Computed values

crystal  space group  functional  remark  result  observed
zinc-blende Si0.5Ge0.5  -  PBEsol  -  linear CTE α_avg (300 K) 4.182 ppm/°C; Grüneisen γ(300 K) 0.604; C_p at 300 K 21.59 J/(mol K); entropy at 298.15 K 25.63 J/(mol K)  -
zinc-blende GaSb  -  r2SCAN  -  linear CTE α_avg (300 K) 6.739 ppm/°C; Grüneisen γ(300 K) 0.803; C_p at 300 K 47.74 J/(mol K); entropy at 298.15 K 75.40 J/(mol K)  linear thermal expansion coefficient 6.02 10⁻⁶/K (zincblende, 300 K), Grüneisen parameter 0.75 (high-temperature value, thermal expansion), heat capacity 48.5 J/(mol K) (298.15 K), standard entropy 18.48 cal/(mol K) (298 K)
Ir3Se8  R-3  PBEsol  -  linear CTE α_avg (300 K) 7.367 ppm/°C; Grüneisen γ(300 K) 1.006; C_p at 300 K 262.8 J/(mol K); entropy at 298.15 K 367.0 J/(mol K)  -
alpha-AlF3  R-3c  PET-OMAD-S (machine-learned potential)  -  linear CTE α_avg (300 K) 22.88 ppm/°C; basal-plane linear expansion coefficient α_⊥ at 300 K 32.89 ppm/°C; α_c at 300 K 2.853 ppm/°C; Grüneisen γ(300 K) 0.742; C_p at 300 K 76.64 J/(mol K); entropy at 298.15 K 70.20 J/(mol K)  heat capacity 75.1 J/(mol K) (298 K), standard entropy 66.4 J/(mol K) (hexagonal, 298 K)
TaCr  Pm-3m  PBEsol  -  linear CTE α_avg (300 K) 6.287 ppm/°C; Grüneisen γ(300 K) 1.634; C_p at 300 K 47.96 J/(mol K); entropy at 298.15 K 60.78 J/(mol K)  -
ScAl3  R-3m  PBEsol  -  linear CTE α_avg (300 K) 12.45 ppm/°C; Grüneisen γ(300 K) 1.568; C_p at 300 K 91.12 J/(mol K); entropy at 298.15 K 93.24 J/(mol K)  ScAl3 (Pm-3m): linear thermal expansion coefficient 16 10⁻⁶/K (polycrystal, 298 to 1173 K, push-rod dilatometry)
BaO  F-43m  r2SCAN  -  linear CTE α_avg (300 K) 3.413 ppm/°C; Grüneisen γ(300 K) 0.372; C_p at 300 K 45.66 J/(mol K); entropy at 298.15 K 69.10 J/(mol K)  BaO (B1, Fm-3m): linear thermal expansion coefficient 17.8 10⁻⁶/K (293 to 1148 K); BaO (Fm-3m): heat capacity 47.3 J/(mol K) (298.15 K), standard entropy 70.42 J/(mol K) (298 K); BaO (rock salt, Fm-3m): Grüneisen parameter 1.555 (280 K)
Rh3MgIn2  P-3m1  PBEsol  -  linear CTE α_avg (300 K) 9.964 ppm/°C; Grüneisen γ(300 K) 1.952; C_p at 300 K 144.18 J/(mol K); entropy at 298.15 K 196.74 J/(mol K)  -
PbHfO3  R3c  PBEsol  -  linear CTE α_avg (300 K) 3.610 ppm/°C; Grüneisen γ(300 K) 0.528; C_p at 300 K 105.00 J/(mol K); entropy at 298.15 K 142.25 J/(mol K)  -
chalcopyrite CuInSe2  I-42d  PET-OMAD-S (machine-learned potential)  -  linear CTE α_avg (300 K) 6.849 ppm/°C; Grüneisen γ(300 K) 0.748; C_p at 300 K 96.12 J/(mol K); entropy at 298.15 K 162.16 J/(mol K)  linear thermal expansion coefficient 6.6 10⁻⁶/K, standard entropy 158.2 J/(mol K) (298.15 K, adiabatic calorimetry)
rock-salt ScAs  Fm-3m  PET-OMAD-S (machine-learned potential)  doubtful: differences from other cells or methods may come from unequal k-meshes, smearings or other settings  linear CTE α_avg (300 K) 11.28 ppm/°C; Grüneisen γ(300 K) 1.539; C_p at 300 K 47.20 J/(mol K); entropy at 298.15 K 59.98 J/(mol K)  -
Ag3In2GaO6  C2/m  r2SCAN  -  linear CTE α_avg (300 K) 6.463 ppm/°C; Grüneisen γ(300 K) 1.048; C_p at 300 K 245.3 J/(mol K); entropy at 298.15 K 297.8 J/(mol K)  -
Sc4Ru3Ir  Im-3m  PET-OMAD-S (machine-learned potential)  -  linear CTE α_avg (300 K) 9.156 ppm/°C; Grüneisen γ(300 K) 1.659; C_p at 300 K 188.72 J/(mol K); entropy at 298.15 K 246.56 J/(mol K)  -
MgCuSn  F-43m  PBEsol  -  linear CTE α_avg (300 K) 15.36 ppm/°C; Grüneisen γ(300 K) 1.644; C_p at 300 K 73.23 J/(mol K); entropy at 298.15 K 103.38 J/(mol K)  -
Fe3RuAl8  Immm  r2SCAN  -  linear CTE α_avg (300 K) 8.123 ppm/°C; Grüneisen γ(300 K) 1.511; C_p at 300 K 254.5 J/(mol K); entropy at 298.15 K 238.2 J/(mol K)  -
scheelite-type SrMoO4  -  PBEsol  -  linear CTE α_avg (300 K) 12.57 ppm/°C; Grüneisen γ(300 K) 1.220; C_p at 300 K 116.70 J/(mol K); entropy at 298.15 K 136.02 J/(mol K)  linear thermal expansion coefficient 11.5 10⁻⁶/K (powder, 298 to 1273 K, high-temperature X-ray diffraction), Grüneisen parameter 1.034 (Hill average from single-crystal elastic constants, ultrasonic pulse), heat capacity 116.7 J/(mol K) (298.15 K, low-temperature calorimetry), standard entropy 30.8 cal/(mol K) (298 K)